DFT results

* AlO(OH) [Pmn21]: LAK isotropic shear modulus 137 GPa, isotropic Young's modulus 318 GPa, isotropic Poisson's ratio 0.160, elastic constant C11 438 GPa, elastic constant C12 70.7 GPa, elastic constant C13 110 GPa [measured: shear modulus = 145.2 GPa (single crystal, Brillouin scattering)]
* NbSe3 [P21/m]: vdW-DF2 isotropic shear modulus 16.7 GPa, isotropic Young's modulus 42.8 GPa, isotropic Poisson's ratio 0.278, elastic constant C11 38.9 GPa, elastic constant C12 14.2 GPa, elastic constant C13 20.1 GPa [measured: Young's modulus = 250 GPa (298 K, along chain axis, vibrating reed)]
* cubic LiI: LDA isotropic shear modulus 17.0 GPa, isotropic Young's modulus 41.8 GPa, isotropic Poisson's ratio 0.228, elastic constant C11 48.7 GPa, elastic constant C12 14.2 GPa, elastic constant C13 14.2 GPa [measured: shear modulus = 10.89 GPa (rock salt, single crystal, 295 K, Hill average of single-crystal constants, ultrasonic pulse), Young's modulus = 27.45 GPa (NaCl structure, polycrystal, 298 K, Voigt-Reuss-Hill average of single-crystal constants, from single-crystal elastic constants), Poisson's ratio = 0.262 (NaCl structure, polycrystal, 298 K, Voigt-Reuss-Hill average of single-crystal constants, from single-crystal elastic constants), C11 = 29.07 GPa (NaCl type, single crystal, 295 K), C12 = 14 GPa (single crystal, 298 K)]
* MgFe2O4 [Imma]: r2SCAN+rVV10 isotropic shear modulus 82.2 GPa, isotropic Young's modulus 215 GPa, isotropic Poisson's ratio 0.308 [measured: MgFe2O4 (alloy, Fd-3m): shear modulus = 80.1 GPa (ultrasonics at 300 MPa)]
* 2H-SnS2 [P-3m1]: SCAN isotropic shear modulus 19.1 GPa, isotropic Young's modulus 47.4 GPa, isotropic Poisson's ratio 0.239, elastic constant C11 134 GPa, elastic constant C12 36.7 GPa, elastic constant C13 7.0 GPa
* Al2W3O12 [Pbcn]: B3LYP isotropic shear modulus 43.0 GPa, isotropic Young's modulus 108 GPa, isotropic Poisson's ratio 0.259, elastic constant C11 107 GPa, elastic constant C12 34.8 GPa, elastic constant C13 40.3 GPa
* NbIr [P4/mmm]: r2SCAN+D4 isotropic shear modulus 113 GPa, isotropic Young's modulus 298 GPa, isotropic Poisson's ratio 0.323, elastic constant C11 462 GPa, elastic constant C12 155 GPa, elastic constant C13 206 GPa [measured: Young's modulus = 268 GPa (L1_0)]
* HfGeO4 [I41/a]: revPBE isotropic shear modulus 83.6 GPa, isotropic Young's modulus 220 GPa, isotropic Poisson's ratio 0.315, elastic constant C11 382 GPa, elastic constant C12 156 GPa, elastic constant C13 118 GPa
* B1 CaSe: LAK isotropic shear modulus 36.5 GPa, isotropic Young's modulus 89.2 GPa, isotropic Poisson's ratio 0.220, elastic constant C11 115 GPa, elastic constant C12 21.9 GPa, elastic constant C13 21.9 GPa